Simulation summary

Formula  Space group  Method  V/N [Å^3/atom]  experimental value
Y₂Ga₂AlAs₅  #160  DFT (PBEsol)  26.5  -
LaCuSnTeSe2  Cmcm  r2SCAN+rVV10  27.5  -
Ag₂HgSnSe₄  #31  SevenNet-0 (machine-learned potential)  29.2  volume 27.13 Å³/atom (diffraction)
Ba₂ZnF₇  #15  r2SCAN meta-GGA  15.7  -